DFT results

r²SCAN+rVV10 predicts that Hf4N3Cl2 [R3m, #160] has a formation energy per atom of -1.83 eV per atom. DFT-r2SCAN predicts that Mg3V2B2O4 [R-3m] has a formation energy per atom of -2.15 eV per atom. DFT-r2SCAN predicts that ordered Cs0.5Rb0.5SCN [P1, #1] has a formation energy per atom of -0.52 eV per atom. DFT-PBEsol gives ordered Cd0.5Mg0.5Se0.375Te0.625 [Pm, #6] a formation energy per atom of -0.69 eV per atom. DFT-r2SCAN gives AlVO4 (aluminum vanadate) [P3121, #152] a formation energy per atom of -2.83 eV per atom. DFT-r2SCAN predicts that Ba2Rh3Ir2B4 [Fmmm] has a formation energy per atom of -0.56 eV per atom. DFT-PBE gives TiMoZrC [P63mc] (remark: doubtful: it includes the strain energy of another functional's geometry) a formation energy per atom of -0.27 eV per atom. Measurements on BaMg(CO3)2 (R-3c) find a formation enthalpy of -2351 kJ/mol (298.15 K, temperature dependence of the solubility product). DFT-PBEsol predicts that BaMg(CO3)2 [R-3] has a formation energy per atom of -2.23 eV per atom. DFT-r2SCAN gives Cs2Li5P2 [P-3m1, #164] a formation energy per atom of -0.54 eV per atom. DFT-r2SCAN gives MnCoNi6 [Pmm2] (remark: doubtful: it includes the strain energy of another functional's geometry) a formation energy per atom of -0.07 eV per atom. PET-MAD-S 1.6 (machine-learned potential) predicts that TiNbSi4 [Amm2, #38] has a formation energy per atom of -0.51 eV per atom. r²SCAN+rVV10 predicts that Na4P2S6 (sodium hexathiohypodiphosphate) [C2/m, #12] has a formation energy per atom of -1.01 eV per atom. r²SCAN+rVV10 predicts that CuOCN [R3m, #160] has a formation energy per atom of -0.24 eV per atom. DFT-r2SCAN predicts that YbAuIn [P-62m, #189] has a formation energy per atom of -0.80 eV per atom. PET-OMat-S (machine-learned potential) predicts that TiTaAl2 [Pmmm] has a formation energy per atom of -0.32 eV per atom. DFT-r2SCAN predicts that AlHf4N3 [P63/mmc, #194] has a formation energy per atom of -1.54 eV per atom. r²SCAN+rVV10 gives ZnGe2Se3 [P3m1, #156] a formation energy per atom of -0.35 eV per atom. r²SCAN+rVV10 gives Rb2AuRhBr6 [Fm-3m, #225] a formation energy per atom of -0.99 eV per atom. PET-OMAD-S (machine-learned potential) gives CaMg2Bi2 [P-3m1, #164] a formation energy per atom of -0.58 eV per atom. DFT-PBE gives GeC7 [P-43m, #215] a formation energy per atom of 0.72 eV per atom. r²SCAN+rVV10 predicts that Ga2I3 [R-3] has a formation energy per atom of -0.44 eV per atom. DFT-r2SCAN gives YAuAl [P-62m, #189] (non-spin-polarized) a formation energy per atom of -0.87 eV per atom. DFT-PBEsol gives NaBa11Nd6Zn36 [Imm2, #44] a formation energy per atom of -0.23 eV per atom. DFT-r2SCAN gives NpNiSi2 [Cmcm] a formation energy per atom of -0.76 eV per atom.